| Compound | Symmetry | System | Theory | Result | experimental value |
|---|---|---|---|---|---|
| SnSi2O6 | C2 | +3% uniaxial strain along [100] | PBEsol | lowest zone-center optical phonon frequency (negative if imaginary) 103.3 cm⁻¹ | - |
| CuAu-type Ga₀.₅In₀.₅As | - | at 1.5 GPa | MACE-MPA-0 (machine-learned potential) | lowest zone-center optical phonon frequency (negative if imaginary) 62.18 cm⁻¹ | - |
| NiCu2Al | F-43m | - | MACE-MPA-0 (machine-learned potential) | lowest zone-center optical phonon frequency (negative if imaginary) 154.9 cm⁻¹ | - |
| rock-salt scandium nitride | No. 225 | +1.5% biaxial strain in the (001) plane | SevenNet-l3i5 (machine-learned potential) | lowest zone-center optical phonon frequency (negative if imaginary) 278.7 cm⁻¹ | - |
| hcp cadmium | No. 194 | +1.6% uniaxial strain along [0001] | PBEsol | lowest zone-center optical phonon frequency (negative if imaginary) 35.08 cm⁻¹; phonon-limited basal-plane resistivity at 300 K 11.41 μΩ cm; phonon contribution to the c-axis resistivity at 300 K 18.37 μΩ cm; λep 0.800; electron mean free path λ (300 K) 9.636 nm | unstrained Cd (P63/mmc): resistivity 6.87 μΩ cm (single crystal, in the basal plane, 298 K), electron–phonon coupling constant 0.38 (by McMillan's formula, inverted McMillan formula from Tc and the Debye temperature); unstrained Cd (hcp, P63/mmc): resistivity 7.79 μΩ cm (along c, 298 K) |
| Cl1 O3 Rb1 | No. 160 | - | PBEsol | lowest zone-center optical phonon frequency (negative if imaginary) 74.28 cm⁻¹ | - |
| wurtzite zinc selenide | No. 186 | - | PBEsol | lowest zone-center optical phonon frequency (negative if imaginary) 53.22 cm⁻¹; κl,avg (300 K) 16.76 W m⁻¹ K⁻¹; in-plane (⊥ c) lattice thermal conductivity at 300 K 16.47 W m⁻¹ K⁻¹; lattice thermal conductivity κL along c at 300 K 17.34 W m⁻¹ K⁻¹; orientation-averaged phonon thermal conductivity at 300 K for isotopically pure material 17.53 W m⁻¹ K⁻¹ | ZnSe (F-43m): thermal conductivity 18 W/(m K) (300 K, CVD material), thermal conductivity 18 W/(m K) (polycrystal, CVD) |
| anatase titanium dioxide | - | at 1.5 GPa | Buckingham (force field) | lowest zone-center optical phonon frequency (negative if imaginary) 226.4 cm⁻¹ | - |
| AlIrAgCu | P3m1 | - | PBEsol | lowest zone-center optical phonon frequency (negative if imaginary) 63.41 cm⁻¹; phonon-limited basal-plane resistivity at 300 K 11.10 μΩ cm; phonon contribution to the c-axis resistivity at 300 K 10.89 μΩ cm; λep 0.333; electron mean free path λ (300 K) 9.567 nm | - |
| Al1 N1 Ti1 | No. 119 | - | PBEsol | lowest zone-center optical phonon frequency (negative if imaginary) 144.9 cm⁻¹ | - |
| TiCuAl | F-43m | - | LDA | lowest zone-center optical phonon frequency (negative if imaginary) 271.8 cm⁻¹ | - |
| Al1 Ba1 Ge1 H1 | No. 156 | - | PET-MAD-S 1.6 (machine-learned potential) | lowest zone-center optical phonon frequency (negative if imaginary) 110.4 cm⁻¹ | - |
| Al1 B1 P2 | No. 156 | - | PBE | lowest zone-center optical phonon frequency (negative if imaginary) 129.3 cm⁻¹ | - |
| beta-cristobalite silica | No. 122 | +1% biaxial strain in the (001) plane | PBEsol | lowest zone-center optical phonon frequency (negative if imaginary) 116.3 cm⁻¹ | - |
| Al1 B1 N1 P1 | No. 156 | at 8 GPa | PBEsol | lowest zone-center optical phonon frequency (negative if imaginary) 171.1 cm⁻¹; κl,avg (300 K) 228.4 W m⁻¹ K⁻¹; in-plane (⊥ c) lattice thermal conductivity at 300 K 273.7 W m⁻¹ K⁻¹; lattice thermal conductivity κL along c at 300 K 137.7 W m⁻¹ K⁻¹; orientation-averaged phonon thermal conductivity at 300 K for isotopically pure material 233.7 W m⁻¹ K⁻¹ | - |
| Al5 Ta1 Ti1 W1 | No. 123 | - | PBEsol | lowest zone-center optical phonon frequency (negative if imaginary) 119.7 cm⁻¹ | - |
| cubic rhenium trioxide | - | -0.75% uniaxial strain along [110] | PBEsol | lowest zone-center optical phonon frequency (negative if imaginary) 365.9 cm⁻¹; λep 0.185; electron mean free path λ (300 K) 28.34 nm | - |
| alpha-lithium aluminum oxide | - | -0.75% biaxial strain in the (0001) plane | PBEsol | lowest zone-center optical phonon frequency (negative if imaginary) 263.6 cm⁻¹; average high-frequency dielectric constant 3.101; directionally averaged long-wavelength refractive index 1.761; optical birefringence (extraordinary minus ordinary) -0.049 | unstrained LiAlO2 (orthorhombic, Pna21): refractive index 1.604 (at 589 nm, least principal value) |
| antifluorite sodium oxide | - | - | PBEsol | lowest zone-center optical phonon frequency (negative if imaginary) 239.2 cm⁻¹; κl,avg (300 K) 8.082 W m⁻¹ K⁻¹; orientation-averaged phonon thermal conductivity at 300 K for isotopically pure material 8.083 W m⁻¹ K⁻¹ | - |
| rock-salt magnesium sulfide | No. 225 | +1% biaxial strain in the (001) plane | PBEsol | lowest zone-center optical phonon frequency (negative if imaginary) 221.1 cm⁻¹; κl,avg (300 K) 15.22 W m⁻¹ K⁻¹; in-plane (⊥ c) lattice thermal conductivity at 300 K 14.20 W m⁻¹ K⁻¹; lattice thermal conductivity κL along c at 300 K 17.27 W m⁻¹ K⁻¹; orientation-averaged phonon thermal conductivity at 300 K for isotopically pure material 15.91 W m⁻¹ K⁻¹ | - |
| ordered AlP₀.₂₅Sb₀.₇₅ | No. 160 | - | PBEsol | lowest zone-center optical phonon frequency (negative if imaginary) 41.99 cm⁻¹; κl,avg (300 K) 19.54 W m⁻¹ K⁻¹; in-plane (⊥ c) lattice thermal conductivity at 300 K 22.04 W m⁻¹ K⁻¹; orientation-averaged phonon thermal conductivity at 300 K for isotopically pure material 19.79 W m⁻¹ K⁻¹ | - |
| B1 Ga1 P2 | No. 115 | - | PET-MAD-S 1.6 (machine-learned potential) | lowest zone-center optical phonon frequency (negative if imaginary) 185.6 cm⁻¹ | - |
| B1 Ca3 N3 | No. 123 | - | SevenNet-l3i5 (machine-learned potential) | lowest zone-center optical phonon frequency (negative if imaginary) 99.46 cm⁻¹ | - |
| zinc-blende AlAs | F-43m | +3% uniaxial strain along [001] | PBE | lowest zone-center optical phonon frequency (negative if imaginary) 340.9 cm⁻¹ | - |